compound; space group; system; theory; remark; result; observed
rhombohedral Y₂Rh₃Zn; R3̄m; -; r2SCAN; -; "reflectance (450 nm) 61 %; reflectance (550 nm) 58 %; reflectance (633 nm) 55 %; reflectance (650 nm) 55 %"; -
tetragonal Ti₅FeRh₄; P4/mmm; -; r2SCAN; -; "states at the Fermi level per eV per atom of its element (Ti 3d) 0.87; states at the Fermi level per eV per atom of its element (Fe 3d) 0.39; states at the Fermi level per eV per atom of its element (Rh 4d) 0.41"; -
MnTe; F-43m; (331) surface; r2SCAN+rVV10; may be polar; surface energy 0.6 J/m²; -
orthorhombic Ta₃Rh₅; Amm2; -; r2SCAN; doubtful: the average over energy may be far from the value at the Fermi level itself, and can even change the other way; density of states within about 0.2 eV of the Fermi level 0.773 states/eV per atom; -
triclinic La₃CoCu; P1̄; -; r2SCAN; -; "shear modulus 10.3 GPa; Young's modulus 28.4 GPa; Poisson ratio 0.38; density 6.58 g/cm³; hydrostatic bulk modulus 36.6 GPa; universal anisotropy index 3.2"; -
monoclinic Ca₂ScZrBi₄; P2/m; -; r2SCAN+rVV10; -; resistivity times mean free path along worst axis 71.8 ×10⁻¹⁶ Ω m²; -
rhombohedral La₆BiS₁₂; R3̄; -; HISS; -; computed band gap 0.0 eV; -
zinc-blende ZnS; -; V_{Zn}-mediated Li_{Zn} diffusion, q = -3; r2SCAN; The guest and the vacancy have formal charges of one sign, so they may repel, and be kept together only by the definition; "migration barrier (in all three dimensions) 1.20 eV; top of the highest hop in which the guest moves 0.53 eV"; -
Mg2Ta2O5; P-3; -; r2SCAN; -; energy of formation -2.8 eV per atom; -
ScTiCu4Ga2; P4/mmm; (101) surface, ending in Cu over 2 Ga; r2SCAN; -; work function 4.3 eV; -
SrMgNiF6; P-31c; -; r2SCAN+U; -; isochoric specific heat at 298 K 0.669 J/(g K); -
triclinic BeCdGeS₃O; P1; +1% biaxial strain in the (010) plane; PBEsol; -; "energy relative to the unstrained cell 1.213 meV/atom; mean in-plane stress, positive in tension 1.050 GPa"; -
orthorhombic Ag₂BaSnSe₄(001)/tetragonal tellurium dioxide (100) heterostructure; -; -; r2SCAN+rVV10 with HSE06 band edges; -; "valence offset (film less substrate) 2.67 eV; conduction offset (film less substrate) -0.58 eV"; -
orthorhombic PbGe₂Si₅; Fmm2; -; optB88-vdW; doubtful; mean electron mass 0.24 electron masses; -
artroeite (PbAl(OH)₂F₃); -; -; r2SCAN+rVV10 and r2SCAN; -; "electron Frohlich coupling 4.68; electron polaron binding 230 meV; electron polaron mass 3.4 m_e; hole Frohlich coupling 9.97; mean longitudinal polar phonon 46 meV"; -
tetragonal PdPuOTe₂; P4/nmm; -; r2SCAN; -; "plasma frequency 3.83 eV; rms Fermi velocity 3.45 ×10⁵ m/s; resistivity times mean free path 18.0 ×10⁻¹⁶ Ω m²; lowest plasma frequency 1.02 eV; highest plasma frequency 4.64 eV; resistivity times mean free path along best axis 13.2 ×10⁻¹⁶ Ω m²"; -
BaNb2O4; Pbcm; interstitial H; HSE06; -; "transition level above valence band (0/-1) 0.04 eV; transition level below conduction band (0/-1) 1.42 eV"; -
hexagonal Cr₃AlC₂; P6₃/mmc; -; PBEsol+DMFT at 600 K with a fixed double counting; -; magnetic ions' share of the states at the poorer edge of the gap by DMFT, taken as 0 if there is no gap or a wide band sets it 0.00 %; -
monoclinic CoTi₂Se₄; C2/m; -; r2SCAN; -; energy of formation -1.1 eV per atom; -
orthorhombic Ga₂O₃; Pnnm; -; HSE06; -; volume 15 Å³ per atom; Ga2O3 (C2/m): volume 10.44 Å³/atom (273 K, diffraction)
hexagonal Ru₅Rh; P6̄2m; -; PBEsol; -; resistivity at 300 K 10 μΩ cm; -
orthorhombic CTe₂; Pbcn; +1.6% biaxial strain in the (001) plane, other dimensions held; HSEsol; -; computed band gap 1.7 eV; -
GeCl4; C2/c; -; rev-vdW-DF2; doubtful; hole mass (harmonic mean over directions) 4.031 m_e; -
Ca₃Ga₂Ge₃O₁₂ garnet; -; -; r2SCAN; -; static permittivity 10; -
rhombohedral cesium dichloroiodide (011̄2) on high-temperature barium germanate (001); -; -; r2SCAN+rVV10; -; "work of separation 0.31 J/m²; shortest distance across 3.00 Å; interface dipole 0.93 eV"; -
tetragonal FeCoPdPt; I4̄m2; -; r2SCAN; -; states at the Fermi level 0.44 per eV per atom; -
trigonal Li₂HfF₆; P3̄1m; Hf-site Al; r2SCAN with HSE06 band edges; further charges may be stable; "transition level above valence band (0/-1) 3.63 eV; transition level below conduction band (0/-1) 6.27 eV"; -
Fm-3m Pt(111) on P6222 TaGe2(0001); -; -; r2SCAN+rVV10; -; "work of separation 4.74 J/m²; shortest distance across 2.52 Å; contact potential 1.25 eV"; -
monoclinic TlAu₃O₆; C2/m; -; r2SCAN+rVV10; -; "energy above hull 0.0 meV/atom; cohesive energy 3.49 eV/atom; density 10.51 g/cm³; formation energy with spin-orbit coupling -0.413 eV/atom"; -
hexagonal ordered Hf₀.₅Zr₀.₅Cu₂Al; P6̄m2; -; r2SCAN; -; "states at Fermi level with spin-orbit coupling 0.33 per eV per atom; cohesive energy with spin-orbit coupling 4.67 eV/atom"; -
Au3ScO6; P-1; holes; HSE06 + SOC; -; highest power factor over relaxation time (with a coefficient of at least 100 microvolt per K, 300 K) 7.5 ×10¹⁰ W/(m K² s); -
tetragonal ordered Sn₀.₃Si₀.₇; I4̄m2; at 0.5 GPa; r2SCAN; without LO-TO splitting; top optical phonon 469 cm⁻¹; -